Simulation summary

When LaGeN2 (No. 15) is calculated with HSE06, the calculated least direct gap is 2.15 eV and the calculated band gap with spin-orbit coupling is 2.15 eV.
When Pb(001) on LaGaO3(120) (orthorhombic perovskite structure) is calculated with r2SCAN+rVV10 (remark: this method failed a lab check: a work of adhesion's change between two substrates), the work of separation is 0.49 J/m², the work of adhesion (at most twice the metal's surface energy) is 0.49 J/m² and the contact angle is 88 degrees.
We ran r2SCAN+rVV10 on Ga2GeBi2 (C2/m) and found that its net magnetic moment is 0.00 μB per atom.
Experimentally, GaAlO3 (alloy, R-3c) has a band gap of 6.45 eV (film, XPS energy-loss onset). When GaAlO3 (Pnma) is calculated with DD-RSH-CAM with spin-orbit coupling, the calculated band gap is 7.02 eV.
We ran r2SCAN on Na3(NH)(NH2) (No. 6) and found that its energy above hull is 15 meV/atom, its cohesive energy is 2.79 eV/atom and its density is 1.67 g/cm³.
When Sr3Mg2Bi4 (No. 12) is calculated with r2SCAN+rVV10, the field gradient Vzz (Mg) is 0.31 ×10²¹ V/m², the field gradient's asymmetry (Mg) is 0.55, the quadrupole coupling size (Mg) is 1.51 MHz and the highest NQR line (Mg) is 0.430 MHz.
When Rb9Au3O2 (No. 164) is calculated with r2SCAN, the volume is 37.1 Å³ per atom.
When Y3CoNi (C2/m) is calculated with r2SCAN, the nearest neighbours (Co–Ni) is 2.58 Å, the nearest neighbours (Ni–Ni) is 2.58 Å, the nearest neighbours (Y–Co) is 2.80 Å and the nearest neighbours (Y–Ni) is 2.80 Å.
When Mg5NiAg2 (No. 55) is calculated with r2SCAN, the plasma frequency is 6.25 eV, the rms Fermi velocity is 8.55 ×10⁵ m/s, the resistivity times mean free path is 11.3 ×10⁻¹⁶ Ω m², the lowest plasma frequency is 6.07 eV, the highest plasma frequency is 6.38 eV and the resistivity times mean free path along best axis is 11.1 ×10⁻¹⁶ Ω m².
We ran r2SCAN+rVV10 on V2Se9 (110) (C2/c) with a Mg (0001) (P63/mmc) overlayer and found that its shortest distance across is 2.52 Å and its interface dipole is -0.96 eV.
When Zr2AsN2 (No. 164) is calculated with r2SCAN, the calculated band gap is 0.00 eV.
When KPtSb2 (No. 63) is calculated with r2SCAN+rVV10, the volume is 27.2 Å³ per atom.
When Ba3LaScS6 (No. 167) is calculated with r2SCAN+rVV10, the field gradient Vzz (S) is -0.99 ×10²¹ V/m², the field gradient's asymmetry (S) is 0.67, the quadrupole coupling size (S) is 1.65 MHz and the highest NQR line (S) is 0.887 MHz.
We ran r2SCAN + spin-orbit coupling on Ag2PdF4 (No. 139) and found that its valence spin splitting is 0.00 meV, its valence spin splitting coefficient α is 0.00 eV Å, its conduction spin splitting is 0.00 meV and its conduction spin splitting coefficient α is 0.00 eV Å.
We ran PET-OMAD-S (machine-learned potential) on B20 CoSi (P213) and found that its volume is 10.5 Å³ per atom.
We ran HSE06 + spin-orbit coupling on holes in CuHg2BS4 (No. 82) and found that its Seebeck coefficient at 900 K (doping 1e+18 per cm³) is 773 μV/K, its Seebeck coefficient at 900 K (doping 1e+19 per cm³) is 580 μV/K, its Seebeck coefficient at 900 K (doping 1e+20 per cm³) is 384 μV/K and its Seebeck coefficient at 900 K (doping 1e+21 per cm³) is 199 μV/K.